KCu₂VBr₈ (space group P1̄, #2) by hybrid DFT (HSE06) => calculated minimum direct band gap 0.60 eV
FrK₂Ag₃As₂ (space group R3̄m, #166) by hybrid DFT (HSE06) => calculated minimum direct band gap 1.52 eV, calculated E_gap with SO coupling 1.41 eV, calculated Eg^dir (with SOC) 1.41 eV
KBaFe₂Br₈ (space group P1, #1) by hybrid DFT (HSE06) => calculated minimum direct band gap 2.58 eV
ZnInGaS₄ (space group I4̄, #82) by hybrid DFT (HSE06) => calculated minimum direct band gap 3.02 eV, calculated E_gap with SO coupling 2.99 eV
Ba2OTe (space group P4/nmm) by hybrid DFT (HSE06) => calculated minimum direct band gap 2.65 eV; vs experimental value: band gap = 2.93 eV (single crystal, optical absorption edge)
RbSn2Br5 (space group I4/mcm) by hybrid DFT (HSE06) => calculated minimum direct band gap 3.25 eV, calculated E_gap with SO coupling 2.95 eV, calculated Eg^dir (with SOC) 3.15 eV; vs experimental value: optical gap = 3.2 eV (powder, optical spectroscopy)
LiBiZnF₆ (space group P3̄1c, #163) by hybrid DFT (HSE06) => calculated minimum direct band gap 6.44 eV, calculated E_gap with SO coupling 5.12 eV, calculated Eg^dir (with SOC) 5.22 eV
BaSc2O4 (space group Fd-3m) by DFT (r2SCAN) => calculated minimum direct band gap 4.12 eV
Fr₂TlYCl₆ (space group Fm3̄m, #225) by hybrid DFT (HSE06) => calculated minimum direct band gap 5.04 eV, calculated E_gap with SO coupling 4.77 eV, calculated Eg^dir (with SOC) 4.77 eV
chalcopyrite cadmium germanium arsenide, on the r2SCAN+rVV10 structure by HISS => calculated minimum direct band gap 0.85 eV; vs experimental value: band gap = 0.53 eV
double perovskite tricalcium tungstate by r²SCAN+U => calculated minimum direct band gap 3.98 eV
gadolinium cuprate (space group I4/mmm, #139) by r²SCAN+D3 => calculated minimum direct band gap 0.97 eV